Simulation summary

Formula; Space group; System; measured; Functional; Remark; Result
Eu2BrClF2; #11; -; -; r²SCAN; -; E_form -3.34 eV atom⁻¹
inverse perovskite BaLiF3; -; compare: mixture; -; PBE against the same mixture; -; ΔE_PBE vs. competing-phase mixture 26 meV atom⁻¹
Co4Mg3Ge4; #139; -; -; r²SCAN; -; average volume per atom 15.0 A^3/atom
SnPt2S3Se3; P3m1; -0.75% uniaxial strain along [11-20]; -; PBE0@PBE; -; computed minimum direct band gap 2.066 eV
TiSiO4; #216; -; -; rigid-ion Morse (force field); -; "G_VRH 34.39 GPa; VRH-averaged elastic modulus E 93.30 GPa; VRH Poisson's ratio 0.357; polycrystalline longitudinal sound velocity 8.931 km/s; polycrystalline transverse sound velocity 4.216 km/s; θD from the mean sound velocity 520.2 K"
Lu2O2Te; #139; -; -; r²SCAN; -; E_form -3.15 eV atom⁻¹
Co3FeMn6; #129; -; -; r²SCAN; -; "site magnetic moment (max.) 3.74 Bohr magnetons; μ_0M_s 0.00 T; magnitude of the spin polarisation P at the Fermi energy 0.0 %; FM stabilisation energy against the most favourable competing order -131 meV per magnetic atom"
V-phase AlSc2Si2; -; -; -; r²SCAN; -; "spectral width of the hyperbolic region 0.00 eV; C* (CIE L*C*h) 3; L* value 78; a* value -1; color coordinate b* -3; minimum plasma energy over polarizations 3.32 eV"
Tl3NaS4; #97; -; -; HSE06; -; computed band gap Eg 2.12 eV
hexagonal diamond Si; P63/mmc; +1.5% biaxial strain in the (10-10) plane; unstrained Si (Fd-3m): smallest direct gap 3.4 eV (300 K); B3LYP; -; computed minimum direct band gap 2.254 eV
CeCs2Br6; #164; -; -; r2SCAN+rVV10; -; average volume per atom 36.5 A^3/atom
CoTeO4; #14; -; -; r2SCAN+U+rVV10; -; "site magnetic moment (max.) 2.61 Bohr magnetons; μ_0M_s 0.00 T; FM stabilisation energy against the most favourable competing order -13 meV per magnetic atom"
ScBiSrBaO6; #216; -; -; r²SCAN; -; "density 6.64 g/cc; cohesive energy Ec 5.37 eV atom⁻¹"
Ruddlesden–Popper Co2Sr3O5Cl2; -; -; -; r2SCAN linear response; -; "magnon band width W_mag (linear-response method) 206 meV; θCW (linear response) -1443 K; spin-wave velocity (linear response) 71.9 km/s; mean-field Néel temperature T_N from linear-response theory 1308 K"
GaCsCl4; #88; -; GaCsCl4 (Pnma): volume 31.91 Å³/atom (diffraction); r2SCAN+rVV10; -; average volume per atom 32.9 A^3/atom
zinc-blende ZnS; -; -; a = 5.409 Å (cubic), density 4.09 g/cm³ (sphalerite); PBEsol; -; "a 5.359 Å; density 4.206 g/cc; nearest-neighbor distance averaged over all atoms 2.320 Å"
Sr2BN5; #166; -; -; r²SCAN; -; computed band gap Eg 2.53 eV
MnCuSe2; #33; transition: Curie; -; PBE linear response, Monte Carlo; -; Curie temperature from linear-response exchange parameters 279 K
BaRu4Sb12; Im-3; -; -; a learned potential, Reuss's bound at 300 K, on a structure that the potential relaxed and DFT didn't; -; Reuss bulk modulus at 300 K from a machine-learning interatomic potential 100.9 GPa
ReVBr6; #58; -; -; r2SCAN+U+rVV10; -; "site magnetic moment (max.) 2.31 Bohr magnetons; μ_0M_s 0.00 T; FM stabilisation energy against the most favourable competing order -139 meV per magnetic atom"
Pt2YCaP2; #187; -; -; r2SCAN+rVV10; -; net magnetic moment μ 0.00 μ_B/atom
RbLaS2; R-3m; -; -; PBE; -; net magnetic moment μ 0.00 μ_B/atom
Rb2In4O7; P-31m; -; -; r²SCAN; -; "electron effective mass in the lightest direction 0.27 m₀; heaviest principal electron mass 0.32 m₀; m*_DOS,e 0.28 m₀; vertical energy gap from the conduction band edge to the next band up 3.38 eV; smallest vertical gap to the next band up among states near the conduction band edge 3.19 eV; hole effective mass in the lightest direction 2.96 m₀"
AlMn; #221; -; AlMn (τ, P4/mmm): ordered moment 1.94 μB (for Mn); LDA; not the ground state; largest atomic spin magnetic moment 1.633 Bohr magnetons